HSE06+D3 run on triclinic C2H7N3O2 (space group P-1, No. 2), biaxially strained by +2.4% in the (010) plane finished: theoretical bandgap = 5.3 eV
CAM-B3LYP run on orthorhombic In2La2BaS7 (space group Pbam, No. 55), geometry optimized with r2SCAN finished: theoretical bandgap = 4.9 eV
HSE06 run on monoclinic Pu2ScK3S6 (space group C2/m, No. 12) finished: theoretical bandgap = 2.5 eV
HSE06 run on GdUTe4 (space group Imm2) finished: theoretical bandgap = 0.0 eV
r2SCAN+rVV10 run on α-NaSbS2 finished: theoretical bandgap = 1.0 eV [observed: optical gap = 1.73 eV (at room temperature, by diffuse reflectance, on a powder)]
rev-vdW-DF2 run on rhombohedral Nb3ZrSe8 (space group R-3m, No. 166) finished: theoretical bandgap = 0.0 eV
HSEsol run on orthorhombic RuFeN4 (space group P21212, No. 18) finished: theoretical bandgap = 0.0 eV
HSE06 run on orthorhombic WHf3O8 (space group Immm, No. 71), lattice fixed to that of Ir3WO8 (remark: doubtful) finished: theoretical bandgap = 0.6 eV
HSE06 run on C14H11Cl2N (space group P21) finished: theoretical bandgap = 3.1 eV
HSE06 run on monoclinic La4Tl8K4SeS11 (space group Pm, No. 6) finished: theoretical bandgap = 2.2 eV
HSE06 run on rhombohedral Ga3In2As3Sb2 (space group R3m, No. 160), lattice fixed to that of In2Ga3P3Sb2 finished: theoretical bandgap = 0.0 eV
DD-RSH-CAM with spin-orbit coupling run on spinel In2MgO4 (space group Fd-3m, No. 227) finished: theoretical bandgap = 5.0 eV
r2SCAN+U run on monoclinic Mo2Y5O12 (space group C2, No. 5) finished: theoretical bandgap = 1.2 eV
r2SCANh run on Hf2(CN2)F6 (space group I222) finished: theoretical bandgap = 4.5 eV
r2SCAN+D3(BJ) run on monoclinic Cu2Pd (space group C2/m, No. 12), at 2 gigapascals finished: theoretical bandgap = 0.0 eV
HSE03 run on rhombohedral RhLaSr2 (11-20) surface (space group R3m, No. 160), 10.4 Å slab finished: theoretical bandgap = 0.0 eV
PBEsol run on TiZrO4, thin film exposing the (110) face, film thickness ca. 7 Å, Miller indices {100} in the underlying tetragonal lattice, Se substitution at the outermost O positions finished: theoretical bandgap = 0.0 eV
r2SCAN run on MoMn2B4 (space group Immm), (100) surface, 4.5 Å film finished: theoretical bandgap = 0.0 eV
r2SCAN run on Zn2Sn3O8 (space group P4332) finished: theoretical bandgap = 2.4 eV
HSEsol run on orthorhombic Sr2GeO4 (space group Fddd, No. 70) finished: theoretical bandgap = 5.1 eV
HSE06 run on trigonal Bi2RuSbO14Se2 (space group P-31c, No. 163) finished: theoretical bandgap = 1.9 eV
HSE06 run on hexagonal WO3 (space group P6, No. 168) finished: theoretical bandgap = 3.6 eV [observed: WO3 (P21/c): band gap = 2.7 eV (indirect)]
HSE06+D3 run on Mo2WSe6 (space group Cm), at 0.5 GPa finished: theoretical bandgap = 1.5 eV
rVV10 run on tetragonal FeS (space group P4/nmm, No. 129), under uniaxial strain of +1% in the [100] direction finished: theoretical bandgap = 0.0 eV [observed: FeS (P-62c): band gap = 0.1 eV (p-type)]
HSE06 run on rhombohedral Al3InN4 (space group R3m, No. 160) finished: theoretical bandgap = 2.5 eV
HSE06 run on wurtzite ZnO (space group P63mc), +1.6% biaxial strain in the (11-20) plane finished: theoretical bandgap = 2.2 eV [observed: unstrained ZnO (adamantine, P63mc): band gap = 3.3 eV (300 K)]
r2SCAN0 run on cubic UCaBa2O6 (space group Fm-3m, No. 225) finished: theoretical bandgap = 5.2 eV
r2SCAN run on tetragonal Sn6CaSr (space group P4/mmm, No. 123) finished: theoretical bandgap = 0.0 eV
HSE06 with spin-orbit coupling run on hexagonal HgKP (space group P63/mmc, No. 194) finished: theoretical bandgap = 0.0 eV
HSE06 run on trigonal SnDyCsI6 (space group P312, No. 149) (remark: 4f levels left out) finished: theoretical bandgap = 3.5 eV
HSE06 run on YMgPdGa (space group F-43m) finished: theoretical bandgap = 0.0 eV
HSE06 run on tetragonal NbAs (space group I41md, No. 109), [001], [110] shear strain component = +1.12% finished: theoretical bandgap = 0.0 eV [observed: unstrained NbAs (I41md): band gap = 0 eV (a metal, no gap)]